Simulation summary

r²SCAN+rVV10 predicts that monoclinic B2SO6 (C2) has a calculated band gap Eg of 6.97 eV.
MACE-MPA-0+D3(BJ) (machine-learned potential) gives a sheet of Au2SO4 (Fddd) (2 layers) a cleavage energy Ecl of 0.24 J/m².
DFT (PBE) predicts that cubic Sr4Fe3SnO12 (Im-3) has a ρ_calc of 5.60 g cm⁻³, an E_coh per atom of 5.09 eV per atom and a Fermi-level density of states of 0.09 per eV per atom.
HSE06 with spin-orbit coupling gives rhombohedral Tl2PbGeI6 (R3) an Eg (HSE06+SOC) of 1.42 eV, a VBM spin splitting (HSE06) of 0.000 meV, a HSE06 Rashba coefficient αR at the VBM of 0.11 eV Å, a HSE06 share of the spin texture along one axis near the VBM of 40 %, an overall single-axis fraction of the VBM spin texture (HSE06) of 40 % and a HSE06 split-off energy at the conduction band minimum of 0.848 eV.
r²SCAN+rVV10 predicts that diamond cubic silicon (Fd-3m) (external pressure of 6 GPa) has a calculated smallest direct gap of 2.773 eV. Experimentally, Si (Fd-3m) at ambient pressure has a smallest direct gap of 3.4 eV (298 K, at Γ).
DFT (PBEsol) predicts that trigonal ordered Ga0.5Al0.5P (P3m1) has an electron effective mass of 0.28 m0.
HSE06 hybrid DFT gives orthorhombic RbCu2I3 (Cmcm) a calculated direct band gap of 3.60 eV.
r²SCAN with spin-orbit coupling predicts that hexagonal AuSiP (P63mc) has a conduction-band-edge spin splitting calculated with r²SCAN of 92 meV, a spin splitting at the top of the valence band with the r2SCAN meta-GGA of 0.000 meV, a valence-band-edge Rashba constant calculated with r²SCAN of 0.00 eV Å and a r2SCAN VBM valley splitting of 0.000 meV.
r2SCAN meta-GGA gives hexagonal LuCo5 (P6/mmm) a volume per atom of 13.4 Å³ per atom.
PBE+D3(BJ) predicts that a 2D slab of monoclinic VSnSe4 (P2/m) (2 ML) has a cleavage energy Ecl of 0.48 J/m².
DFT (PBE) gives LaMg3 (Fm-3m) an E_form of -0.14 eV per atom. In the lab, it shows a formation enthalpy of -51.7 kJ/mol (DO3).
r²SCAN+U predicts that Ni3MnO4 (Pm-3m) has a volume per atom of 9.6 Å³ per atom.
PET-OMAD-S (machine-learned potential) gives matlockite-type BaFI a volume per atom of 28.0 Å³ per atom. In experiments on BaFI (P4/nmm), the volume is 28.74 Å³/atom (diffraction).
DFT (PBEsol) predicts that Mg3AuAl2 (Pmma) (wavelength: 250, thickness: 10) has a CIE 1976 colour parameter b* of 1, a CIELAB chroma of 1, a solar-weighted absorptance of a planar surface of 16 %, a visible light transmittance of a film 10 nm thick of 18 %, a hyperbolic window width ΔE of 0.00 eV and a ΔR between polarizations at 250 nm of 3 points.
r2SCAN meta-GGA gives cubic zirconium (Fm-3m) an electron-phonon coupling constant λ of 1.313 and an electron mean free path at 300 K of 1.921 nm. As measured, Zr (hcp, P63/mmc) has an electron–phonon coupling constant of 0.41 (by McMillan's formula, Coulomb pseudopotential taken as 0.13).
DFT (PBE) gives α-NaAlO2 (R-3m) (on the lattice of CuAlO2) a frequency of the lowest Γ-point optical mode (negative values denote imaginary frequencies) of -241.0 cm-1 and a mean high-frequency relative permittivity of 3.235.
Vashishta (force field) gives alpha-quartz SiO2 (P3121) (-1.5% biaxial strain in the (0001) plane) a volume per atom of 12.3 Å³ per atom. Measurements on unstrained SiO2 (P3221) find a volume of 12.58 Å³/atom (298 K, diffraction).
HSE06 hybrid DFT gives Li3MgCd2P3 (I-4m2) a calculated direct band gap of 1.96 eV.
optB86b-vdW gives trigonal PdPtHfS6 (P3m1) a magnetic moment of 0.00 μB/atom.
HSE06 hybrid DFT predicts that tetragonal ordered YAs0.5P0.5 (P4/mmm) has a calculated band gap Eg of 0.00 eV.
DFT (PBEsol) predicts that monoclinic ordered Ga0.6Al0.4P0.4Sb0.6 (Cm) has a direction-averaged hole mass mh (harmonic mean) of 0.243 m0.
r2SCAN meta-GGA gives monoclinic NaCdIr2O6 (C2/m) an E_form of -0.97 eV per atom.
r2SCAN meta-GGA predicts that orthorhombic HfSb (Cmcm) has a root mean square Fermi velocity of 2.86 10⁵ m/s.
r²SCAN+rVV10 gives InBr (Pm-3m) a ρ_calc of 5.35 g cm⁻³ and an E_coh per atom of 2.76 eV per atom. Measurements on InBr (orthorhombic, Cmcm) find a density of 4.96 g/cm³ (298 K).
DFT (PBE) gives Li2IrAs (F-43m) an E_form of -0.41 eV per atom.
r2SCAN meta-GGA gives trigonal Tb2ZnTl3 (P3m1) (remark: 4f moments left out) a magnetic moment of 0.00 μB/atom.
r2SCAN meta-GGA predicts that YCu5O8Cl (Immm) has a maximum local magnetic moment of 0.47 μB, a saturation magnetisation μ_0M_s of 0.00 T, an absolute value of the spin polarization at EF of 0.0 % and an energy of the lowest non-ferromagnetic order relative to the ferromagnetic state of -7 meV per magnetic atom.
r2SCAN meta-GGA predicts that rhombohedral KNi2(PO4)2 (R-3) has a ρ_calc of 3.52 g cm⁻³, an E_coh per atom of 5.01 eV per atom and a Fermi-level density of states of 0.26 per eV per atom.
DFT (PBE) predicts that Ni3Ge with 6% V for Ge has an APB energy on the glide plane of 408 mJ/m², an APB energy on the cross-slip plane of 301 mJ/m², a relative lattice constant change Δa/a due to the solute of -0.158 % and an energy of site exchange of 2.06 eV.
PBEsol+D3(BJ) gives zinc-blende boron phosphide (ε_biax = -1.5% in the (111) plane) a volume per atom of 11.0 Å³ per atom. In experiments on unstrained BP (F-43m), the volume is 11.68 Å³/atom (diffraction).
r²SCANh gives orthorhombic silver sulphide (Cmcm) a volume per atom of 20.6 Å³ per atom. As measured, Ag2S (P21/c) has a volume of 18.90 Å³/atom (diffraction).
DD-r²SCANH with spin-orbit coupling gives rhombohedral K2(IO3)(NO3) (R3) a calculated band gap Eg of 7.44 eV.